Im-3m Nb(110) on R-3m KDyS2(10-14) by r2SCAN+rVV10 (remark: this method failed a lab check: work of separation) -> work of separation per unit area 1.30 J m⁻²
InGeTe3 (space group R-3), temperature: 300 by Boltzmann equation in r2SCAN+rVV10 -> lattice thermal conductivity (κxx + κyy + κzz)/3 at room temperature (r2SCAN, BTE) 1.78 W m⁻¹ K⁻¹, smallest eigenvalue of the κL tensor at room temperature (r2SCAN-BTE) 0.72 W m⁻¹ K⁻¹, κ_lat anisotropy (most conductive over least conductive direction) at room temperature in r2SCAN with a dispersion correction 3.21, mean phonon Γ/ω (r2SCAN+vdW, 300 K) 2.7 %, fractional contribution of intermode tunnelling to κph at room temperature from the phonon Boltzmann equation in r2SCAN 5.69 %; vs measured: thermal conductivity = 0.78 W/(m K) (polycrystal, 295 K, laser flash with Dulong-Petit heat capacity)
half-Heusler MgCuSb (space group F-43m), p-type transport by r2SCAN+SOC (remark: The undoped crystal's own electrons and holes change the coefficient by 10 μV/K or more up to 10²¹ per cm³ at 300 K, up to 10²¹ at 600 K and up to 10²¹ at 900 K, and the second set's often at heavier doping and lower temperature too. Those values hang on the overlap, and on giving electrons and holes the same relaxation time. r2SCAN can close a real gap. HSE06 gives these bands no gap) -> Seebeck coefficient at 900 K and a carrier concentration of 1e+18 cm⁻³ 0 μV K⁻¹, Seebeck coefficient at 900 K and a carrier concentration of 1e+19 cm⁻³ 1 μV K⁻¹, Seebeck coefficient at 900 K and a carrier concentration of 1e+20 cm⁻³ 4 μV K⁻¹, Seebeck coefficient at 900 K and a carrier concentration of 1e+21 cm⁻³ 33 μV K⁻¹
wurtzite GaN (space group P63mc), S on N's site next to interstitial H by HSE06 hybrid DFT -> (0/+2) CTL above the VBM 2.18 eV, (0/+2) CTL below the CBM 1.02 eV
C8H2O3Cl2 (space group C2/c) by r2SCAN+rVV10 -> energy above the convex hull 218 meV/atom, E_coh per atom 5.53 eV atom⁻¹, ρ_calc 1.95 g/cm³
Ba3Np2O7 (space group I4/mmm) by r2SCAN+U -> energy above the convex hull 26 meV/atom, ρ_calc 7.52 g/cm³
PuIBr (space group C2/m) by r2SCAN+rVV10 -> net spin moment 2.00 μB/atom
V(SeO3)2 (space group P21/c) by r2SCAN+U -> Se–O nearest-neighbor distance 1.70 Å, V–O nearest-neighbor distance 1.91 Å